| crystal | space group | system | lab value | theory | atomic volume [Å³/atom] |
|---|---|---|---|---|---|
| La12Ni6Sn | Im-3 | - | - | r2SCAN | 28 |
| Mo(SO4)S | P4/nmm | - | - | r²SCAN+U | 14 |
| MoCrP2 | P-6m2 | - | - | r2SCAN | 14 |
| ScRh2In | I4/mmm | - | - | r2SCAN | 16 |
| NaPu2F7 | R-3m | - | - | r2SCAN | 16 |
| Y2Pt3Ga3 | Im-3m | - | - | r2SCAN | 20 |
| ZnIn<sub>2</sub>Se<sub>4</sub> (zinc indium selenide) | P-42m | - | ZnIn2Se4 (I-4): volume = 26.60 Å³/atom (diffraction) | optB88-vdW+U | 28 |
| CePd2Al8 | C2/m | - | - | PET-OMat-S (machine-learned potential) | 18 |
| B<sub>2</sub>Cu<sub>5</sub>O<sub>10</sub>Sn | P2<sub>1</sub>/c | - | - | r2SCAN | 10 |
| AlGaO<sub>2</sub>Ti<sub>4</sub> | P-6m2 | 1 + 1 superlattice | - | r2SCAN | 13 |
| Mn<sub>2</sub>MoNSn | P4/mmm | - | - | r2SCAN | 14 |
| HfCoRhGa | F-43m | - | - | r2SCAN | 15 |
| GeIr<sub>3</sub>Mn<sub>3</sub>Mo<sub>3</sub>Si<sub>2</sub> | Imm2 | - | - | PBEsol | 13 |
| Sn4PbS2Se3 | Imm2 | at 2 GPa | - | PET-OMat-S (machine-learned potential) | 26 |
| SrGa2Si2O8 | C2/c | - | volume = 13.97 Å³/atom (diffraction) | r2SCAN | 14 |
| AuCuZr<sub>4</sub> | Cmmm | - | - | vdW-DF3-opt2 | 20 |
| TaNb6Mo3 | P21/m | - | - | r2SCAN | 17 |
| 1T-palladium diselenide | - | at 5 GPa | PdSe2 (Pbca) at ambient pressure: volume = 21.20 Å³/atom (diffraction) | r²SCAN-L | 19 |
| Au<sub>6</sub>BaGe<sub>2</sub> | P4/mmm | - | - | r2SCAN | 21 |
| Hf4Fe2Al5 | P2/m | - | - | r2SCAN | 18 |
| Pt<sub>4</sub>SiSr<sub>4</sub> | P4<sub>2</sub>/n | - | - | r2SCAN | 26 |
| AgInSe<sub>2</sub> (silver indium selenide) | R-3m | -1.5% biaxial strain in the (11-20) plane | unstrained AgInSe2 (I-42d): volume = 27.27 Å³/atom (diffraction) | r²SCAN+D4 | 22 |
| LaLuMgO<sub>4</sub> | Aem2 | - | - | MACE-MPA-0 (machine-learned potential) | 13 |
| SbSnTi<sub>6</sub> | Amm2 | - | - | r2SCAN | 18 |